Computed values

crystal; space group; system; measured; method; remark; result
Cmcm CrB(021) on P63/mmc K3P(0001); -; -; -; r²SCAN+rVV10; this method failed a lab check: work of separation; work of separation 1.78 J/m²
Cu6O13Rb7; Cmcm; -; -; r²SCAN+U; -; formation energy -1.07 eV atom⁻¹
Ta5V; P4/mmm; -; -; OFR2; -; average DOS within approximately ±0.2 eV of the Fermi level 1.463 states/eV per atom
bromellite (BeO); -; beryllium–oxygen divacancy; -; HSE06; shallow levels aren't counted; most positive stable charge state 2 e
CuPt2Ti; Pmmn; -; -; r2SCAN; -; "Im ε_inter at ħω = 3 eV 21; Im ε_inter at ħω = 5 eV 8.2"
BaO6TeTi; P312; for T = 600 K; -; r2SCAN; -; "lattice heat conductivity 2.6 W/(m·K); phonon thermal conductivity of the isotopically pure crystal 2.6 W/(m·K); phonon thermal conductivity κ_ph in grains of size 100 nm 2.2 W/(m·K); thermal diffusivity due to phonons 1.0 mm²/s; constant-volume volumetric heat capacity ρc_v 2.51 MJ/(m³ K); heat-capacity-weighted relative anharmonic linewidth (% of phonon frequency) 3.8"
Ge2Re; C2/m; -; -; r2SCAN; -; mean atomic volume 16.1 Å³/atom
BaHCl (001) [P4/nmm] with a B4C (010) [Cm] overlayer; -; -; -; r²SCAN+rVV10; -; "work of separation 0.27 J/m²; minimum atom–atom distance between film and substrate 2.52 Å; interfacial dipole 0.17 eV"
2H-VS2; P63/mmc; -; -; r²SCAN+rVV10; -; conduction-band effective mass 1.80 m₀
S6Sb2V3; P6_3/mcm; -; -; r2SCAN; -; "maximum phonon frequency 456 1/cm; mean phonon frequency 247 1/cm; θ_D (from mean phonon frequency) 474 K; width of the widest forbidden frequency range between phonon bands 10 1/cm; E_ZPE 45.9 meV atom⁻¹; mass-specific isochoric heat capacity at 298 K 0.406 kJ/(kg K)"
CaOSZn; Cmc2_1; -; -; r2SCAN; -; "average frequency weighted by the Ca partial VDOS 202 1/cm; average frequency weighted by the Zn partial VDOS 167 1/cm; average frequency weighted by the O partial VDOS 413 1/cm; average frequency weighted by the S partial VDOS 234 1/cm"
IrNiCu; I4mm; -; -; PBEsol; -; Debye temperature from elastic constants 381.3 K
fluorite-type PtAl2; Fm-3m; Pd substituting for Al, 1 in 16; -; HSE12; -; average DOS within approximately ±0.4 eV of the Fermi level 0.322 states/eV per atom
MnSn2F6; P-3m1; -; -; HSE06; -; maximum magnitude of the atomic-sphere moment μ(Mn) 4.29 μB
BaCu6Ge2S8; Pbcm; germanium antisite on the copper site, lattice site 8e (0.44, 0.59, 0.55), growth environment where the defect forms most readily; -; r²SCAN with HSE06 band edges; -; "formation energy (charge +1, Fermi level at VBM) 0.26 eV; formation energy (charge 0, Fermi level at VBM) 1.30 eV; formation energy (charge -1, Fermi level at VBM) 2.77 eV"
Fe5W3; P4/mmm; -; -; r²SCAN-L; -; "average DOS within approximately ±0.2 eV of the Fermi level 0.644 states/eV per atom; spin polarization near E_F 11.85 %; largest single-site spin moment (m_max) 2.189 μB"
BiCa2O6V; Cmc2_1; -; -; HSE06; -; "theoretical smallest valence-to-conduction band separation at the same k-point 4.15 eV; theoretical E_g (with SOC) 3.99 eV"
Ga3O14SbSi2Sr3; P321; for T = 600 K; -; r2SCAN; -; "a-axis lattice thermal conductivity of a single 100 nm grain 1.1 W/(m·K); intragranular κ_lat along the b axis (grain size 100 nm) 1.1 W/(m·K); intragrain lattice thermal conductivity along c for a grain size of 100 nm 1.5 W/(m·K)"
amorphous In70Ge30 oxide; -; -; -; r2SCAN; a learned potential made the glass; static dielectric constant 14.0
Mo2C; Pbcn; Cl substituting for C, 1 in 8; -; r2SCAN; -; average DOS within approximately ±0.4 eV of the Fermi level 0.573 states/eV per atom
YMg2Au4Al; R-3m; -; -; r2SCAN; -; "V_zz at the Y nucleus -0.45 ×10²¹ V/m²; asymmetry parameter η of the Y EFG tensor 0.00; V_zz at the Mg nucleus 0.96 ×10²¹ V/m²; asymmetry parameter η of the Mg EFG tensor 0.00; magnitude of C_Q(Mg) 4.60 MHz; highest NQR transition frequency for Mg 1.38 MHz"
rock-salt EuO; -; -; volume 17.01 Å³/atom (diffraction); r²SCAN+D3; -; mean atomic volume 15.9 Å³/atom
ILaO9V2; Pbcm; oxygen-site nitrogen, Wyckoff position 4d (0.46, 0.78, 0.25); -; r²SCAN with HSE06 band edges; further charges may be stable; "no. of unpaired electrons for defect charge +3 0.00; no. of unpaired electrons for defect charge +2 1; no. of unpaired electrons for defect charge +1 0.00; no. of unpaired electrons for defect charge -1 0.00"
Mg4Mn3NiO8; C222; -; -; HSE06; -; mean atomic volume 9.9 Å³/atom